Computed values

Li-La-Rh compound Li2LaRh (Cmcm, no. 63) / PET-MAD-S 1.6 (machine-learned potential) / isotropic shear modulus μ (Hill approximation): 15.20 GPa / polycrystalline Young's modulus (Hill): 40.50 GPa / Poisson's ratio from the Hill-averaged bulk and shear moduli: 0.332 / polycrystalline P-wave velocity: 3.445 km/s / speed of sound (shear waves, polycrystal): 1.727 km/s / Debye temperature Θ_D from the average sound velocity: 209.6 K
magnesium iridium silicide (Mg4Ir7Si6) (Im-3m, no. 229) / DFT-r2SCAN / heat of formation: -0.66 eV/atom
lanthanum gold zinc silicide (La3Au2Zn2Si4) (Immm, no. 71) / DFT-r2SCAN / Fermi-level DOS projected onto La 5d orbitals (per eV per La atom): 0.80 / Fermi-level DOS projected onto La 4f orbitals (per eV per La atom): 0.072 / Fermi-level DOS projected onto Au 5d orbitals (per eV per Au atom): 0.090 / Fermi-level DOS projected onto Zn 3d orbitals (per eV per Zn atom): 0.014 / Fermi-level DOS projected onto Si 3p orbitals (per eV per Si atom): 0.21
barium silver copper sulfide (BaAgCuS2) (Cmme, no. 67) / DFT-r2SCAN (remark: without LO-TO splitting) / top zone-centre optical mode: 379 cm-1
iron zinc germanide (Fe6ZnGe) (P-6m2, no. 187) / DFT-r2SCAN / number of electrons in occupied 4p states per Ge atom: 3.4 / mean energy of the filled germanium 4p states measured from the Fermi level: -4.39 eV
Al5C3N (P6_3/mmc, no. 194) / DFT-r2SCAN / volume: 11.1 Å3/atom; vs observed: Al5C3N (P63mc): volume 11.22 Å³/atom (diffraction)
La-Sc-Ga compound LaScGa2 (P4/mmm, no. 123) / DFT-r2SCAN / incompressibility: 69 GPa
Zn3Hg3S5Se (P3m1, no. 156) / PET-OMAD-S (machine-learned potential) / incompressibility: 63 GPa
strontium palladium silicide (SrPd4Si) (Pmma, no. 51), neutral vacant palladium site (site 1 of 3), 24-atom cell, from the pure elements / DFT-HSE06 (remark: doubtful: it includes the strain energy of another functional's geometry) / E_form: 1.79 eV
α-IrLi2O3 / PBE+D3 / a: 4.956 Å / unit-cell parameter b: 8.967 Å / length of lattice vector c: 5.078 Å / β: 108.67 deg; vs observed: a = 5.17, b = 8.937, c = 5.123 Å (powder XRD, on the paper's own axes)
yttrium gold sulfide (Y6AuS5) (C2/m, no. 12) / DFT-r2SCAN / free-carrier plasma frequency: 2.52 eV / rms electron group velocity at E_F: 3.83 ×10⁵ m/s / electrical resistivity times electron MFP: 31.9 ×10⁻¹⁶ Ω m² / ħω_p,min: 2.13 eV / plasma frequency along the direction where it is highest: 2.77 eV / ρλ product along the best axis: 26.4 ×10⁻¹⁶ Ω m²
strontium tantalum oxide (Sr2Ta5O9) (P4/mmm, no. 123) / DFT-r2SCAN / theoretical density: 9.87 g/cm3 / signed distance to the hull of all other phases (positive above): 48 meV atom⁻¹ / E_coh per atom: 7.09 eV/atom / total DOS at the Fermi energy: 0.13 per eV per atom
V-Mn-Co-Ga compound V2MnCo3Ga2 (Pn-3m, no. 224) / r2SCAN + SOC / orbital contribution to the Mn magnetic moment with spins oriented along the a axis: 0.018 μB / orbital contribution to the Co magnetic moment with spins oriented along the a axis: 0.026 μB
BaCaZn2Ga2O7 (Pc) / DFT-HSE06 / theoretical E_g^dir: 3.58 eV
copper tantalum sulfide (Cu2TaS4) (P-42m, no. 111) / r2SCAN+rVV10 / heat of formation: -0.63 eV/atom
sodium copper zirconium selenide (Na2Cu2ZrSe4) (C2/m, no. 12), on the lattice of Na2Cu2ZrS4 / DFT-r2SCAN / lowest optical phonon frequency at Γ (imaginary shown as negative): 64.75 cm-1